Ge2Bi2Se5 (space group R3m) by rVV10 → lowest zone-center optical phonon frequency (negative if imaginary) 23.37 cm^-1
BaBO3 (space group P1), at 4.5 GPa by r2SCAN → lowest zone-center optical phonon frequency (negative if imaginary) 72.26 cm^-1, relative permittivity ε$_{r}$ (electronic contribution, averaged over directions) 2.987, polarization-averaged long-wavelength refractive index 1.728
Ta$_{2}$NiPdAl$_{2}$ (space group C2/m) by EAM (force field) (remark: doubtful: it relaxed to a cell whose proportions differ from the given one's by over 8%) → lowest zone-center optical phonon frequency (negative if imaginary) -57.49 cm^-1
CuF$_{3}$ (space group C2/m) by HSE06+D3(BJ) → lowest zone-center optical phonon frequency (negative if imaginary) 168.5 cm^-1
LuNiF$_{6}$ (space group R$\bar{3}$), in the LuRhF$_{6}$ lattice by r2SCAN (remark: doubtful) → lowest zone-center optical phonon frequency (negative if imaginary) 108.2 cm^-1
α-quartz GeO$_{2}$, under uniaxial strain of +0.8% in the [1$\bar{1}$00] direction by PBEsol → lowest zone-center optical phonon frequency (negative if imaginary) 112.5 cm^-1, relative permittivity ε$_{r}$ (electronic contribution, averaged over directions) 3.200, polarization-averaged long-wavelength refractive index 1.789; vs measured: unstrained GeO2 (P42/mnm): electronic permittivity = 4.1 (in the basal plane); unstrained GeO2 (quartz, P3121): refractive index = 1.735
Ta$_{2}$NbV$_{3}$Mn$_{6}$ (space group Cmmm), (010) biaxial strain, ε = +2% by r2SCAN → lowest zone-center optical phonon frequency (negative if imaginary) 115.1 cm^-1
LiZrIrSn (space group F$\bar{4}$3m) by r2SCAN → lowest zone-center optical phonon frequency (negative if imaginary) 151.1 cm^-1, relative permittivity ε$_{r}$ (electronic contribution, averaged over directions) 15.67, polarization-averaged long-wavelength refractive index 3.959, Δn (n$_{e}$ − n$_{o}$) 0.000
V$_{2}$Ir$_{3}$ (space group I4/mmm) by HISS → lowest zone-center optical phonon frequency (negative if imaginary) 75.14 cm^-1
Hf2V3Co (space group R-3m), +2% uniaxial strain along [11-20] by r2SCAN → lowest zone-center optical phonon frequency (negative if imaginary) 97.00 cm^-1
Mn3Co (space group Pmmm) by SevenNet-0 (machine-learned potential) → lowest zone-center optical phonon frequency (negative if imaginary) 94.79 cm^-1
RhCo$_{3}$Ag$_{3}$Au (space group P$\bar{4}$m2) by MACE-MPA-0 (machine-learned potential) → lowest zone-center optical phonon frequency (negative if imaginary) 78.14 cm^-1
ZrFe$_{5}$ (space group F$\bar{4}$3m), external pressure of 5 GPa by CHGNet 0.3.0 (machine-learned potential) → lowest zone-center optical phonon frequency (negative if imaginary) 92.37 cm^-1
BaMo$_{2}$O$_{4}$ (space group I4$_{1}$/amd), in the CaMo$_{2}$O$_{4}$ lattice by r2SCAN → lowest zone-center optical phonon frequency (negative if imaginary) -253.4 cm^-1
BaAuZn$_{2}$Ga (space group I4mm) by PBEsol → lowest zone-center optical phonon frequency (negative if imaginary) 51.72 cm^-1
MnGa$_{2}$Se$_{4}$ (space group I$\bar{4}$), (001) biaxial strain, ε = -3.6% by r2SCAN → lowest zone-center optical phonon frequency (negative if imaginary) 73.43 cm^-1